CdSb (Pbca): calculated and measured properties

Band gap. Experiment gives 0.48 eV (orthorhombic). Calculations give 0.00 eV with PBEsol, 0.21 eV with r²SCAN+rVV10's gap plus its shift to 300 K, by r²SCAN's harmonic phonons, and in part a learned potential's expansion of a structure that it relaxed and DFT didn't, on the r²SCAN+rVV10 structure, 0.52 eV with HSE06, on the r²SCAN+rVV10 structure, 0.00 eV with LDA, 0.36 eV with r2SCAN, 0.00 eV with PBE, 1.08 eV with PBE0, 0.71 eV with mTASK, on the r²SCAN+rVV10 structure, 0.00 eV with revPBE, 0.00 eV with vdW-DF3-opt2, 0.00 eV with BEEF-vdW, 0.53 eV with HSE06, 0.24 eV with OFR2 and 0.00 eV with rVV10.

Static dielectric constant. Experiment gives 16.4. Calculations give 28.9 with r²SCAN+D3, 29.2 with r²SCAN+D4, 29.1 with r²SCAN+rVV10 and 29.8 with r2SCAN.

Debye temperature. Experiment gives 180 K (orthorhombic, 80 K). Calculations give 196 K with r²SCAN+rVV10.

Density. In the lab it is 6.92 g/cm³ (300 K), 6.72 g/cm³, 6.66 g/cm³ and 6.98 g/cm³ (orthorhombic). Calculations give 6.61 g/cm³ with r2SCAN, 7.049 g/cm³ with LDA, 6.422 g/cm³ with PBE, 6.84 g/cm³ with PBEsol and 6.74 g/cm³ with r²SCAN+rVV10.

Volume. Experiment gives 28.46 Å³/atom (diffraction). Calculations give 29.28 Å³/atom with vdW-DF3-opt2, 28.29 Å³/atom with PET-OMAD-S (machine-learned potential), 28.78 Å³/atom with vdW-DF-C09, 28.42 Å³/atom with PBEsol, 28.65 Å³/atom with PBE+D3, 28.97 Å³/atom with r²SCAN+D4, 29.98 Å³/atom with optB88-vdW, 29.41 Å³/atom with r2SCAN, 28.67 Å³/atom with SCAN, 30.28 Å³/atom with PBE, 29.39 Å³/atom with HSE06, 29.3 Å³/atom with PBE0, 31.45 Å³/atom with BEEF-vdW and 27.58 Å³/atom with LDA.

Electron mass. Measurements give 0.15 m_e (density-of-states). Calculations give 0.16 m_e with r²SCAN+rVV10.

Formation energy. Measurements give -14.4 kJ/mol, or -0.0746 eV/atom (formation enthalpy, 298 K), -15.1 kJ/mol, or -0.0781 eV/atom (formation enthalpy, 298 K) and -15.1 kJ/mol, or -0.0783 eV/atom (formation enthalpy, 298 K). Calculations give -0.049 eV/atom with vdW-DF2, -0.118 eV/atom with PBE0, -0.012 eV/atom with PBEsol, -0.052 eV/atom with BEEF-vdW, with its ensemble's spread, -0.11 eV/atom with PET-MAD (a learned potential that was trained on r²SCAN), at its own relaxed structure and not DFT's, -0.109 eV/atom with r2SCAN, -0.172 eV/atom with r²SCAN0, 0.003 eV/atom with MACE-MPA-0+D3(BJ) (machine-learned potential), -0.046 eV/atom with MACE-MPA-0 (a learned potential that was trained on PBE), at its own relaxed structure and not DFT's, -0.104 eV/atom with HSE06, -0.063 eV/atom with SCAN, -0.047 eV/atom with PBE, -0.051 eV/atom with BEEF-vdW and -0.006 eV/atom with LDA.